compound & space group & system & functional & result & experiment \\
\hline
wurtzite GaN & P63mc & - & r2SCAN & most intense Raman peak 564 cm⁻¹; percentage contribution of the strongest mode to the total integrated Raman intensity 57; Raman efficiency of the strongest peak 76 ×10⁻⁹ per cm per sr; Raman efficiency summed over all modes 130 ×10⁻⁹ per cm per sr; isotropic average of the electronic dielectric tensor 5.42 & electronic permittivity 5.35 (wurtzite, high-frequency) \\
TiSe$_{2}$ & Fd$\bar{3}$m & (001) surface, 10.0 Å film & vdW-DF3-opt2 & calculated energy band gap 0.00 eV & bulk TiSe2 (1T, normal state (1x1x1), P-3m1): band gap 0.08 eV (300 K, ARPES) \\
Nb$_{3}$Al$_{2}$ & P4/mbm & - & PBEsol & volume 16.8 A^3/atom & - \\
C6H7IO3 & P21 & - & r²SCAN+rVV10 & electric field gradient (EFG) V$_{zz}$ at iodine nuclei 109 ×10²¹ V/m²; EFG asymmetry parameter η at the I site 0.19; modulus of the iodine nuclear quadrupole coupling e²Qq/h 1808 MHz; highest nuclear quadrupole resonance frequency of iodine 539 MHz & - \\
HfPt6Sb & P4/mmm & - & r2SCAN & modulus of the antimony nuclear quadrupole coupling e²Qq/h 69.0 MHz; highest nuclear quadrupole resonance frequency of antimony 20.7 MHz & - \\
GdAgGe & P$\bar{6}$2m & - & r2SCAN & longitudinal sound velocity 4.20 km/s & - \\
TeO2 & C2/c & electrons & r²SCAN + SOC & S (600 K, doping 1e+18 cm⁻³) -594 μV K⁻¹; S (600 K, doping 1e+19 cm⁻³) -397 μV K⁻¹; S (600 K, doping 1e+20 cm⁻³) -211 μV K⁻¹; S (600 K, doping 1e+21 cm⁻³) -92 μV K⁻¹ & - \\
Ba2InTeO6 & Fm-3m & - & r2SCAN & modulus of rigidity 77.6 GPa; Young's modulus (Y) 196 GPa; Poisson's ratio 0.26; mass density 6.85 g/cm³; hydrostatic bulk modulus 137 GPa; universal anisotropy index (5G_V/G$_{R}$ + K$_{V}$/K$_{R}$ − 6) 0.01 & - \\
InAl$_{4}$N$_{2}$As$_{3}$ & I$\bar{4}$m2 & - & MS-PBEl & volume 17.9 A^3/atom & - \\
BaBiAlS$_{4}$ & P2$_{1}$/m & - & r²SCAN+rVV10 & mean Ba Bader volume 27.1 Å³; mean Bi Bader volume 22.2 Å³; mean Al Bader volume 4.8 Å³; mean S Bader volume 31.4 Å³ & - \\
W3MoSe4S4 & P-6m2 & holes & HSE06 + SOC & S (600 K, doping 1e+18 cm⁻³) 479 μV K⁻¹; S (600 K, doping 1e+19 cm⁻³) 283 μV K⁻¹; S (600 K, doping 1e+20 cm⁻³) 117 μV K⁻¹; S (600 K, doping 1e+21 cm⁻³) 61 μV K⁻¹ & - \\
Ta$_{6}$VPd & I4/mmm & - & r2SCAN & modulus of rigidity 67.4 GPa; Young's modulus (Y) 182 GPa; Poisson's ratio 0.35; mass density 15.1 g/cm³; hydrostatic bulk modulus 199 GPa; universal anisotropy index (5G_V/G$_{R}$ + K$_{V}$/K$_{R}$ − 6) 0.26 & - \\
KNO$_{3}$ & R3m & - & r2SCAN & modulus of rigidity 8.8 GPa; Young's modulus (Y) 22.7 GPa; Poisson's ratio 0.29; mass density 2.22 g/cm³; hydrostatic bulk modulus 14.5 GPa; universal anisotropy index (5G_V/G$_{R}$ + K$_{V}$/K$_{R}$ − 6) 3.7 & KNO3 (Pnma): shear modulus 7.17 GPa, Young's modulus 18.9 GPa, Poisson's ratio 0.32; KNO3 (saltpeter, Pnma): density 2.11 g/cm³ (283.8 K) \\
MgNb$_{2}$O$_{5}$ & Cmcm & - & LDA & DOS within ~0.4 eV of E$_{F}$ 0.326 states/eV per atom & - \\
3R-TaS2 & R3m & +0.5% biaxial strain in the (0001) plane & r²SCAN+D3(BJ) & a-axis lattice constant 3.338 angstrom; c 18.29 angstrom; mass density 6.921 g/cm³; average nearest-neighbor distance 2.471 angstrom; d$_{min}$(S–first shell) 2.470 angstrom; longest S bond length in the first coordination shell 2.472 angstrom & unstrained TaS2 (3-layer polytype, R3m): a = 3.32, c = 17.94 Å (powder X-ray diffraction); unstrained TaS2 (phase not stated): density 6.86 g/cm³ \\
ordered In$_{0.5}$Al$_{0.5}$P$_{0.5}$As$_{0.5}$ & P3m1 & +4.5% shear strain between [1-100] and [0001] & r2SCAN & frequency of the lowest Γ-point optical mode (negative values denote imaginary frequencies) 43.57 cm⁻¹; average high-frequency dielectric constant 8.933; zero-frequency electronic refractive index (directional average) 2.989 & - \\